compound & space group & system & expt. & functional & remark & result \\
\hline
NiAg5Al2 & P4/mmm & (001) surface, no spin & - & r2SCAN meta-GGA & - & surface energy 0.95 J/m2 \\
V₂Pd₃S₈ & P-3m1, #164 & electrons & - & HSE06 with spin–orbit coupling & - & Seebeck coefficient at 300 K (doping 1e+18 per cm³) -553 μV/K; Seebeck coefficient at 300 K (doping 1e+19 per cm³) -356 μV/K; Seebeck coefficient at 300 K (doping 1e+20 per cm³) -174 μV/K; Seebeck coefficient at 300 K (doping 1e+21 per cm³) -46 μV/K \\
K8Li8Pb7SnF48 & P312 & - & - & PBE0 & - & density 3.94 g/cm³; energy above competing phases 0 meV/atom \\
tetragonal strontium magnesium molybdenum oxide & - & lanthanum incorporated on the strontium sublattice & - & r²SCAN with HSE06 band edges & further charges may be stable; Its formation energy is below zero at every Fermi level, so either the crystal takes up this defect in bulk, or a competing phase that would limit it isn't listed & zero phonon line (hole capture at charge 0) 3.02 eV; relaxation energy (hole capture at charge 0) 0.75 eV; mean phonon energy (hole capture at charge 0) 76 meV; lower bound on the Huang Rhys factor (hole capture at charge 0) 9.9; classical barrier to nonradiative capture (hole capture at charge 0) 1.72 eV; emission peak if radiative (hole capture at charge 0) 2.27 eV \\
ZnTe & F-43m & - & band gap 2.3 eV (bulk) & HSE06 hybrid DFT & - & calculated least direct gap 2.30 eV \\
SnGe₂O₆ & C2/c, #15 & - & - & G0W0@r²SCAN & - & electrons' onset of fast impact ionisation by G0W0 14.05 eV; calculated band gap by G0W0, as the ionisation rates use it 5.15 eV; holes' onset of fast impact ionisation by G0W0 16.8 eV; lifetime of electrons 15 eV above the conduction bottom by G0W0 5.40 fs \\
Ga₄Ni₃Sr₃ & R3m, #160 & (11-20) facet, 5.1 Å thick & - & HSE06 hybrid DFT & - & density of states within about 0.2 eV of the Fermi level 0.603 states/eV per atom \\
CuNiZr₄ & I422, #97 & (321) facet, without spin polarization & - & r2SCAN meta-GGA & - & surface energy 1.91 J/m2 \\
PbSiO₃ (lead(II) metasilicate) & Pm-3m, #221 & -3% biaxial strain parallel to (001) & unstrained PbSiO3 (P2/c): volume 14.79 Å³/atom (diffraction) & DFT (PBEsol) & - & volume 9.9 Å³/atom \\
SrCrO₄ (strontium chromate(VI)) & P2₁/c, #14 & - & - & r2SCAN meta-GGA & - & mean on site force constant (Sr) 91 N/m; mean on site force constant (Cr) 1021 N/m; mean on site force constant (O) 268 N/m \\
KBiS2 & R-3m & at 300 K & - & r²SCAN+rVV10 & - & lattice thermal conductivity within one 100 nm grain (a) 2.0 W/(m K); lattice thermal conductivity within one 100 nm grain (b) 2.0 W/(m K); lattice thermal conductivity within one 100 nm grain (c) 1.1 W/(m K) \\
BaGeB₂O₆ & R-3, #148 & 300 K & - & r2SCAN meta-GGA & - & lattice thermal conductivity within one 100 nm grain (a) 5.4 W/(m K); lattice thermal conductivity within one 100 nm grain (b) 5.4 W/(m K); lattice thermal conductivity within one 100 nm grain (c) 2.0 W/(m K) \\
TaNi₂ScO₆ & R3, #146 & - & - & MGGAC & doubtful & hole mass (harmonic mean over directions) 3.477 m_e \\
SeO₂ (selenious anhydride) & C2/c, #15 & - & - & BEEF-vdW & - & lowest optical phonon at the zone centre (negative if imaginary) 89.39 cm⁻¹ \\
a-HfO₂–Co₃Mn interface & - & - & - & r2SCAN meta-GGA & a learned potential made the glass & work function of the parted electrode 4.220 eV; unrelaxed work of separation 2.094 J/m² \\
Ga₃Ba₄Si₂₀ clathrate & - & - & - & r2SCAN meta-GGA & - & elastic constant (C11) 145 GPa; elastic constant (C12) 46.9 GPa; elastic constant (C44) 61.0 GPa \\
CaMg2Au2In2 & R-3m & - & - & r2SCAN meta-GGA & - & shear modulus 25.6 GPa; Young's modulus 66.2 GPa; Poisson ratio 0.29; density 7.44 g/cm³; hydrostatic bulk modulus 42.6 GPa; universal anisotropy index 1.2 \\
InGaZnO₄ (indium gallium zinc oxide) & P2/m, #10 & defect pair of tungsten incorporated on the indium sublattice and tin incorporated on the gallium sublattice, chemically ordered alloy & - & PBE0 & Sn_Ga–W_In(+3) can rearrange into a lower defect; Sn_Ga–W_In(+2) can rearrange into a lower defect & transition level above valence band (+3/+2) 2.70 eV \\
Ni₁₄WNb & P4/mmm, #123 & - & - & r2SCAN meta-GGA & - & states at the Fermi level per eV per atom of its element (Nb 4d) 0.28; states at the Fermi level per eV per atom of its element (W 5d) 0.44; states at the Fermi level per eV per atom of its element (Ni 3d) 0.97 \\
Y₅Ge₃(0001) (P6₃/mcm)/Sb(0001) (R-3m) & - & - & - & r²SCAN+rVV10 & - & work of separation 1.77 J/m²; shortest distance across 2.88 Å; contact potential -1.87 eV \\
Ta3VMn2 & P4/mmm & - & - & r2SCAN meta-GGA & - & calculated band gap with spin-orbit coupling 0.00 eV \\
ordered Ba₀.₅Ca₀.₅As & P-62m, #189 & - & - & r²SCAN+rVV10 shifted to the HSE06 gap & - & calculated onset above band gap 1.03 eV; onset of direct absorption at 10 per μm 2.24 eV; direct absorption at 589 nm 6.7 per μm; efficiency of an ideal solar cell 0.5 μm thick by direct absorption 7.4 % \\
ThCeNa₂Se₄ & P2/m, #10 & - & - & HSE06 hybrid DFT & - & calculated band gap 0.00 eV \\
Ir₈Rh₂Mn & C2/m, #12 & - & - & r2SCAN meta-GGA & - & electrons per atom (filled shells, Mn 3d) 5.6; band centre from the Fermi level (filled shells, Mn 3d) -2.98 eV; electrons per atom (filled shells, Rh 4d) 8.2; band centre from the Fermi level (filled shells, Rh 4d) -3.35 eV; electrons per atom (filled shells, Ir 5d) 7.8; band centre from the Fermi level (filled shells, Ir 5d) -3.80 eV \\